Calculated properties

When Rb3Cd2Cl7 [I4/mmm] is calculated with r2SCAN+rVV10, the shear modulus μ is 11.2 GPa, the elastic modulus is 29.7 GPa, the Poisson's coefficient ν is 0.33, the theoretical density is 3.44 g/cm³, the B is 28.6 GPa and the universal anisotropy is 1.3.
We ran r2SCAN on a (100) slab of SrPtIn₆ [P4/mmm] (terminated by a half layer of In, with SrPtIn₂ beneath) and found that its work function φ is 4.11 eV.
We ran HSE06 on SrCd2Sb2 [P-3m1] and found that its theoretical lowest direct bandgap is 0.65 eV.
We ran CHGNet 0.3.0 (machine-learned potential) on post-perovskite MgGeO3 [Cmcm] (-1% biaxial strain in the (100) plane) and found that its strain energy Es is 2.064 meV per atom and its mean in-plane stress (negative in compression) is -3.477 GPa.
When PdNO₂Br₆ [Cmmm] (at p = 1.5 GPa) is calculated with r2SCAN, the mean density of states in a window of roughly ±0.2 eV centred on EF is 0.735 states/eV per atom.
We ran r2SCAN on Mg2GaBi [P4/mmm] and found that its interband part of Im ε(ω) at a photon energy of 3 eV is 11 and its interband part of Im ε(ω) at a photon energy of 5 eV is 3.4.
We ran r2SCAN+rVV10 on LiAgGa₂Te₄ [I4̄] and found that its vibrational contribution to the free energy at 50 K is 25 meV per atom, its vibrational contribution to the free energy at 100 K is 18 meV per atom, its vibrational contribution to the free energy at 200 K is -8 meV per atom, its vibrational contribution to the free energy at 298 K is -45 meV per atom, its vibrational contribution to the free energy at 600 K is -202 meV per atom and its vibrational contribution to the free energy at 1000 K is -470 meV per atom.
When the orthorhombic ZnGeN₂ (010)/tetragonal Si₃Ge (112) [diamond structure (110)] heterojunction is calculated with r2SCAN+rVV10 with HSE06 band edges, the Ev(ZnGeN₂) - Ev(Si₃Ge) is -1.89 eV and the Ec(ZnGeN₂) - Ec(Si₃Ge) is 0.55 eV.
In experiments on KSbP2S6 (P21), the band gap is 2.9 eV (powder, 295 K, UV-vis diffuse reflectance). When KSbP2S6 [P21] is calculated with HSE06, the theoretical lowest direct bandgap is 3.11 eV.
We ran PBEsol+DMFT on Pd₆NiBi [P4/mmm] (under uniaxial strain of +2% in the [001] direction) and found that its largest long-lived d-shell local moment in the paramagnetic state is 0.807 μ_B and its max. instantaneous d moment is 1.053 μ_B.
When TaNiB [Cmcm] is calculated with BEEF-vdW, the mean density of states in a window of roughly ±0.2 eV centred on EF is 0.357 states/eV per atom.
We ran r2SCAN on MgTa₂S₄ [Imm2] and found that its theoretical lowest direct bandgap is 0.67 eV and its theoretical fundamental gap including spin–orbit effects is 0.24 eV.
When YMgAg₂ [Fm3̄m] is calculated with r2SCAN, the volume-specific absorption cross-section σ_abs/V of a small sphere in H₂O (400–700 nm) is 35 μm²/μm³ and the volume-specific absorption cross-section σ_abs/V of a small sphere in H₂O (700–1350 nm) is 4.4 μm²/μm³.
When CsCuInCl₆ [C2] is calculated with r2SCAN+rVV10, the effective valence band density of states (300 K) is 1.1e+21 cm⁻³, the splitting between the top valence band and the next same-spin band is 0.25 eV and the depth of the opposite-spin valence-band top below the VBM is 0.05 eV.
We ran Stillinger-Weber (force field) on Zn₃S₂Te [I4̄m2] and found that its lowest optical phonon frequency at Γ (imaginary shown as negative) is 90.08 cm⁻¹.
When CdSnSb₂ [I4̄2d] is calculated with r2SCAN+rVV10, the average volume of cadmium atoms by Bader partitioning is 26.6 Å^3, the average volume of tin atoms by Bader partitioning is 30.8 Å^3 and the average volume of antimony atoms by Bader partitioning is 40.1 Å^3.
We ran r2SCAN+rVV10 on Ra₃Zr₂S₇ [I4/mmm] and found that its Zr 4d electron count per atom (filled states) is 2.7, its S 3p electron count per atom (filled states) is 5.0 and its occupied S 3p band center relative to the valence band maximum is -1.94 eV.
When HfSn₄Ta₃S₈ [P6₃/mmc] is calculated with r2SCAN+rVV10, the mean atomic volume is 21.1 Å^3/atom.
When Sr4AuGa [P4/mmm] is calculated with r2SCAN+rVV10, the asymmetry parameter η of the Ga EFG tensor is 0.00, the abs(CQ) for Ga is 18.4 MHz and the frequency of the uppermost Ga NQR line is 9.21 MHz.
When Sr3TcO6 [P21/c] is calculated with r2SCAN, the EFG tensor eigenvalue Vzz for Tc is 8.51 ×10²¹ V/m², the asymmetry parameter η of the Tc EFG tensor is 0.28, the abs(CQ) for Tc is 26.5 MHz and the frequency of the uppermost Tc NQR line is 4.39 MHz.
We ran r2SCAN on Ca₆MgIn₃ [P2₁/m] and found that its mean net atomic charge of Ca from Bader analysis is 1.21 e, its mean net atomic charge of Mg from Bader analysis is -1.58 e and its mean net atomic charge of In from Bader analysis is -1.90 e.
We ran r2SCAN on Mg₃Pd₄Ga [I4/mmm] and found that its Pd-4d N(EF) per eV per Pd atom is 0.27, its Ga-4s N(EF) per eV per Ga atom is 0.092 and its Ga-4p N(EF) per eV per Ga atom is 0.64.
When MnPd₂O₆ [P3̄1m] is calculated with r2SCAN+rVV10 and HSE06, the static k value is 12.8.
We ran revTPSS on CaMgSe2 [Cmcm] (remark: doubtful) and found that its hole eff. mass (directional harmonic avg.) is 0.408 mₑ.